DFT results

r²SCAN+rVV10 predicts that a LaMg₃(100)/KNbO₃(100) junction (remark: this method failed a lab check: work of separation) has a W_sep of 0.966 J m-2.
DFT-HSE06 predicts that a Si-on-Hf antisite next to a La-for-Hf substitution (Si_Hf–La_Hf) in zircon-type hafnium(IV) silicate (remark: the host may rearrange around La_Hf–Si_Hf(+1)) has an E_bind (positive = bound) for La_Hf⁰ + Si_Hf⁺ → (La_Hf-Si_Hf)⁺ of 1.05 eV.
r²SCAN shifted to the HSE06 gap+SOC predicts that NH₄PbI₃ in Pnma, orthorhombic has a calculated onset energy in excess of the band gap Eg of 0.03 eV, a direct optical absorption onset E_onset at 10 μm⁻¹ of 2.91 eV, a direct absorption coefficient at 589 nm of 0.00 per μm and a theoretical maximum power conversion efficiency of a 0.5 μm thick solar cell from direct absorption of 12.6 %.
r²SCAN+rVV10 predicts that PbInPuBr₆ in P-31c, trigonal has a ΔE_hull of 50 meV atom⁻¹, a cohesive energy of 3.37 eV atom⁻¹, a density ρ of 5.16 g/cm³ and a ΔEf with SOC of -1.284 eV atom⁻¹.
AM05 predicts that LiTiPdTl in F-43m, cubic has a heat of formation of -0.31 eV atom⁻¹.
DFT-r2SCAN predicts that Sc₂CoZn₃ in R-3m, rhombohedral has a reflectivity (450 nm) of 49 %, a reflectivity (550 nm) of 57 %, a reflectivity (633 nm) of 63 % and a reflectivity (650 nm) of 63 %.
DFT-r2SCAN predicts that Nb₂Pd₉Al in P4/mmm, tetragonal has a Nb-site Vzz of 1.68 ×10²¹ V/m², a quadrupole asymmetry parameter for niobium of 0.00, a Nb NQCC (absolute value) of 13.0 MHz, a highest nuclear quadrupole resonance frequency of niobium of 2.17 MHz, an Al-site Vzz of 0.05 ×10²¹ V/m² and a quadrupole asymmetry parameter for aluminum of 0.00.
DFT-r2SCAN gives Ti3ZnC2 in P63/mmc an Im ε_inter at ħω = 3 eV of 16 and an Im ε_inter at ħω = 5 eV of 12.
DFT-HSE06 gives Cs₂NaAu₃F₁₂ in R-3, rhombohedral a calculated bandgap of 4.74 eV.
DFT-r2SCAN gives YRhAl in Pnma an Im ε_inter at ħω = 3 eV of 14 and an Im ε_inter at ħω = 5 eV of 6.5.
HSE06+D3 predicts that C34H16 in P21/c (-1.5% biaxial strain in the (001) plane) has a distance from C to its farthest first-shell neighbor of 1.458 angstrom.
DFT-HSE06 predicts that a Ca-for-Ga substitution next to an As-for-N substitution (Ca_Ga–As_N) in α-gallium mononitride (remark: As_N–Ca_Ga can rearrange into a lower defect) has an E_bind (positive = bound) for Fermi energy at mid-gap of -0.41 eV, an E_bind (positive = bound) for Fermi energy at the conduction band edge of -0.41 eV and an E_bind (positive = bound) for neutral defects of 0.39 eV.
DFT-r2SCAN predicts that K₂ZnSnO₄ in I-4, tetragonal has a heat of formation of -1.72 eV atom⁻¹.
r²SCAN+rVV10 predicts that Na2Pb3I8 in C2/m has a K0 of 17 GPa.
r²SCAN+rVV10 gives C4H8N2O6U in C2/c a C46 of -2.9 GPa.
r²SCAN+U predicts that Ba₄Fe₂PtO₁₀ in Cmce, orthorhombic has a C11 of 183 GPa, a C12 of 72.6 GPa, a C13 of 56.5 GPa, a C22 of 171 GPa, a C23 of 81.0 GPa and a C33 of 151 GPa.
r²SCAN+rVV10 shifted to the HSE06 gap gives RbZnPuTe3 in Cmcm a calculated onset energy in excess of the band gap Eg of 0.37 eV, a direct optical absorption onset E_onset at 10 μm⁻¹ of 2.20 eV, a direct absorption coefficient at 589 nm of 2.0 per μm and a theoretical maximum power conversion efficiency of a 0.5 μm thick solar cell from direct absorption of 18.6 %.
DFT-r2SCAN gives alpha-quartz germanium(IV) oxide an average QTAIM charge of Ge of 2.55 e and an average QTAIM charge of O of -1.28 e.
PBE0 gives a Si-for-Hf substitution next to an Al-for-Hf substitution (Si_Hf–Al_Hf) in baddeleyite-type hafnium(IV) oxide (remark: some electrons of Al_Hf–Si_Hf(-3) may be the host's own; some electrons of Si_Hf(-2) may be the host's own) an E_bind (positive = bound) for Al_Hf⁻ + Si_Hf²⁻ → (Al_Hf-Si_Hf)³⁻ of 0.05 eV.
DFT-HSE06 predicts that KRbTlI₃ in C2/c, monoclinic has a calculated bandgap of 4.13 eV.
DFT-r2SCAN gives Ti₈Ga₄C₃N in P-3m1, trigonal a maximum ρλ over the transport axes of 83.5 ×10⁻¹⁶ Ω m².
Experiment gives FeI2 (P-3m1) an ordered moment of 3.7 μB (for Fe). revPBE+D3 predicts that CdI2-type iron diiodide (remark: D3 may have made this false) has a Fe spin magnetic moment ms of 3.42 Bohr magnetons.
r²SCAN+U gives Ca₂ScMoO₆ in P2₁/c, monoclinic a C44 of 85.4 GPa, a C55 of 81.7 GPa, a C66 of 101 GPa, a C15 of 2.8 GPa, a C25 of -1.3 GPa and a C35 of -4.4 GPa.
DFT-r2SCAN gives Li₃Pd₄Bi in Pmma, orthorhombic a shear elastic modulus of 30 GPa and an E of 80 GPa.
DFT-r2SCAN gives Pd₆AgGa₂ in Fmmm, orthorhombic a heat of formation of -0.41 eV atom⁻¹.
DFT-r2SCAN predicts that FeCoRhPt in I-4m2 has a C11 of 269 GPa, a C12 of 145 GPa, a C13 of 197 GPa, a C33 of 304 GPa, a C44 of 133 GPa and a C66 of 151 GPa.
DFT-r2SCAN gives Ru3Pt2 in C2/m a reflectivity (450 nm) of 75 %, a reflectivity (550 nm) of 78 %, a reflectivity (633 nm) of 78 % and a reflectivity (650 nm) of 78 %.
DFT-r2SCAN predicts that Ag2TeS3 in Cc (remark: signs depend on the cell's orientation) has a Pockels coefficient r42 of 1.53 pm/V, a Pockels coefficient r51 of 1.43 pm/V, a Pockels coefficient r13 of 0.72 pm/V and a Pockels coefficient r23 of 0.65 pm/V.
DFT-r2SCAN predicts that NaLuRuH6 in F-43m (+6.75% shear strain between [110] and [001]) has a static dielectric constant ε0 of 12.8.
DFT-r2SCAN predicts that Zr2NiN in Cmcm has a shear elastic modulus of 68.1 GPa, an E of 182 GPa, a Poisson's ratio σ of 0.33, a density ρ of 7.32 g/cm³, an inverse volume compressibility of 182 GPa and a Ranganathan–Ostoja-Starzewski anisotropy index of 1.1.
DFT-r2SCAN predicts that Rh₃Ir₂Pt₄ in C2/m, monoclinic has an Im ε_inter at ħω = 3 eV of 14 and an Im ε_inter at ħω = 5 eV of 4.2.
DFT-r2SCAN predicts that CeNiSnH in Pnma, orthorhombic has a N(EF) including spin-orbit coupling of 0.56 per eV per atom.